1. SnLa$_3$CsTe$_3$ in Pmmn: r2SCAN+rVV10 bulk modulus K 37 GPa
2. FeCaCl$_5$ in C2/c: DFT-PBEsol (remark: not the ground state; doubtful: the gap is so narrow that the bands may be inverted) hole conductivity effective mass (directional harmonic mean) 1.103 m_e
3. ZnBi$_2$Se$_4$ in C2/m: r2SCAN+rVV10 shear modulus of elasticity 15.1 GPa, Young's modulus of elasticity 39.9 GPa, Poisson ratio 0.32, mass density 7.26 g/cc, bulk modulus under hydrostatic loading 36.3 GPa, universal anisotropy index A^U 2.0
4. amorphous Ge$_{0.13}$Te$_{0.3}$Se$_{0.47}$S$_{0.1}$: r2SCAN with HSE06's shift (remark: a learned potential made the glass) refractive index at a wavelength of 1550 nm 3.316
5. amorphous zirconium lanthanum magnesium hafnium oxynitride (La/(Zr+La+Mg+Hf) = 0.31, Mg/(Zr+La+Mg+Hf) = 0.24, Hf/(Zr+La+Mg+Hf) = 0.11, N/(N+O) = 0.12): r2SCAN+rVV10 (remark: a learned potential made the glass) ρ 5.829 g/cc, Young's modulus of elasticity 114.363 GPa, average cation coordination number 5.959, mean bond length ⟨d⟩ 2.240 Å, formation energy per atom -3.280 eV/atom
6. monoclinic Cu$_2$SiS$_3$, free holes: r2SCAN+SOC (remark: The undoped crystal's own electrons and holes change the coefficient by 10 μV/K or more up to 10¹⁹ per cm³ at 900 K, and the second set's often at heavier doping and lower temperature too. Those values hang on the gap, and on giving electrons and holes the same relaxation time. r2SCAN usually makes a gap too narrow. HSE06 gives these bands a gap of 1.75 eV) thermopower S with 1e+18 carriers/cm³ at 600 K 642 uV/K, thermopower S with 1e+19 carriers/cm³ at 600 K 445 uV/K, thermopower S with 1e+20 carriers/cm³ at 600 K 260 uV/K, thermopower S with 1e+21 carriers/cm³ at 600 K 134 uV/K
7. SF$_7$B in Pnma: r2SCAN+rVV10 average Bader volume of B 1.0 Å3, average Bader volume of S 8.5 Å3, average Bader volume of F 14.0 Å3
8. TiCuAuGa in F-43m: DFT-r2SCAN N(E$_F$) with SOC 0.45 per eV per atom
9. ZrRhPtAu in Pmmm: DFT-r2SCAN calculated band-gap energy 0.00 eV
10. Zr$_2$AgLi$_3$S$_6$ in C2/m: r2SCAN shifted to the HSE06 gap calculated absorption onset energy minus bandgap 0.71 eV, threshold energy for direct absorption of 10 per micrometer 2.76 eV, absorption coefficient at 589 nm from direct transitions 1.8 per μm, η$_{max}$ of an ideal 0.5 μm thick solar cell (direct transitions only) 17.2 %
11. SnIrRuSc in F$\bar{4}$3m: DFT-r2SCAN bulk modulus K 198 GPa
12. AlCu$_2$V in Fm$\bar{3}$m: DFT (LDA) net spin moment 0.33 Bohr magnetons per atom
13. stillwellite-type BaBPO$_5$, 600 K: DFT-r2SCAN frequency below which phonons contribute 50% of κ$_L$ in 100 nm grains 102 cm⁻¹, frequency below which phonons contribute 90% of κ$_L$ in 100 nm grains 690 cm⁻¹
14. MgZnSe2 in P-4m2, electrons: r2SCAN+SOC thermopower S with 1e+18 carriers/cm³ at 900 K -417 uV/K, thermopower S with 1e+19 carriers/cm³ at 900 K -226 uV/K, thermopower S with 1e+20 carriers/cm³ at 900 K -82 uV/K
15. Pd$_8$Zr$_9$N$_6$ in R32, (0001) surface plane: learned potential, on a structure that it relaxed and DFT didn't ΔE_H* (MLFF energy and relaxation, not DFT-relaxed) -0.19 eV, E$_{ads}$ of OH (MLIP energy and geometry, no DFT relaxation) 0.87 eV, E$_{ads}$(H) − E$_{ads}$(OH) (ML potential energies and geometry, not DFT-relaxed) -1.06 eV
16. Y$_4$BaSi$_5$O$_{17}$ in P2$_1$/m, barium-on-yttrium antisite defect, 4f site at (0.35, 0.66, 0.02): r2SCAN with HSE06 band edges (remark: further charges may be stable) acceptor ionization energy (-/0) 1.75 eV, (-/0) charge transition level below the CBM 4.89 eV
17. Ca2InSbP in P21/m: r2SCAN+rVV10 principal EFG component V$_{zz}$ at the In site -5.97 ×10²¹ V/m², indium electric field gradient (EFG) asymmetry parameter 0.31, modulus of the indium nuclear quadrupole coupling e²Qq/h 111 MHz, highest-frequency In NQR line 18.4 MHz, principal EFG component V$_{zz}$ at the Sb site -29.8 ×10²¹ V/m², antimony electric field gradient (EFG) asymmetry parameter 0.54
18. CrPuB$_2$O$_6$ in R$\bar{3}$: r2SCAN+U splitting between the top valence band and the next same-spin band 0.27 eV
19. pekovite (SrSi$_2$B$_2$O$_8$), (001) surface plane, 2 O termination above SrB$_2$O, from the bulk band edges: DFT-HSE06 VBM depth below vacuum 8.16 eV
20. ordered Sc$_{0.5}$In$_{0.5}$N in P$\bar{4}$m2, 1/1 SL: DFT-PBEsol bulk modulus K 141 GPa
21. MgCaB$_{14}$ in Imma, (011) surface plane, CaB$_2$ termination above 2 B, from the bulk band edges: DFT-r2SCAN surface electron affinity (EA) 3.56 eV
22. TaLiSi$_2$N$_4$ in P6$_3$/mmc: DFT-r2SCAN bulk modulus K 177 GPa
23. amorphous Ge$_{0.31}$Sb$_{0.23}$Te$_{0.21}$Se$_{0.25}$: r2SCAN with HSE06's shift (remark: a learned potential made the glass) refractive index at a wavelength of 1550 nm 4.731
24. Al$_9$HfTa$_2$ in Fmmm: DFT-r2SCAN mass density 6.746 g/cc, avg. NN distance r$_{NN}$ 2.713 Å, a-axis length 5.460 Å, lattice constant b 8.621 Å, length of lattice vector c 16.38 Å, ⟨d$_{NN}$⟩ (Hf site, 12-fold coordination) 2.848 Å
25. Al$_2$Gd in Fd$\bar{3}$m: HSE06+D3 elastic constant C$_{33}$ 201 GPa, elastic constant C$_{44}$ 75.4 GPa, elastic constant C$_{66}$ 75.4 GPa; vs observed: C44 64.61 GPa (4 K, measured elastic constants)
26. ordered BeHg$_{0.5}$Zn$_{0.5}$Te$_{0.5}$Se$_{1.5}$ in Cm, ε$_{biax}$ = +0.8% in the (001) plane: PET-MAD-S 1.6 (machine-learned potential) E$_{strained}$ − E$_{unstrained}$ 0.886 meV/atom, average in-plane stress (σ$_{xx}$ + σ$_{yy}$)/2 (tensile > 0) 0.787 GPa
27. ZnCa$_2$SrBa in P4/mmm: DFT-r2SCAN net spin moment 0.06 Bohr magnetons per atom
28. NiSr$_8$Ba$_6$ in R$\bar{3}$, (11$\bar{2}$0) surface plane, film 11.3 angstroms in thickness: DFT-r2SCAN avg. NN distance r$_{NN}$ 3.656 Å, geometric slab thickness excluding atomic radii 10.80 Å, shortest interatomic distance d$_{min}$ 2.860 Å
29. MnCeNa$_2$S$_4$ in Imma: r2SCAN shifted to the HSE06 gap calculated absorption onset energy minus bandgap 0.11 eV, threshold energy for direct absorption of 10 per micrometer 1.84 eV, absorption coefficient at 589 nm from direct transitions 20 per μm, η$_{max}$ of an ideal 0.5 μm thick solar cell (direct transitions only) 29.3 %
30. ordered W$_{0.25}$Mo$_{0.75}$ in Immm, (011) surface plane, half a layer of Mo termination above Mo and W: DFT-r2SCAN vacuum work function 3.61 eV
31. AuPtPdTe$_4$ in Imma: r2SCAN+rVV10 worst-axis resistivity scaling figure of merit ρ$_0$ × λ 41.4 ×10⁻¹⁶ Ω m²
32. C4H14Cl4N2Sn in P21/c: r2SCAN+rVV10 shifted to the HSE06 gap threshold energy for direct absorption of 1 per micrometer 5.12 eV, calculated absorption onset energy minus bandgap 0.07 eV, threshold energy for direct absorption of 10 per micrometer 5.49 eV, absorption coefficient at 589 nm from direct transitions 0.00 per μm, η$_{max}$ of an ideal 0.5 μm thick solar cell (direct transitions only) 0.0 %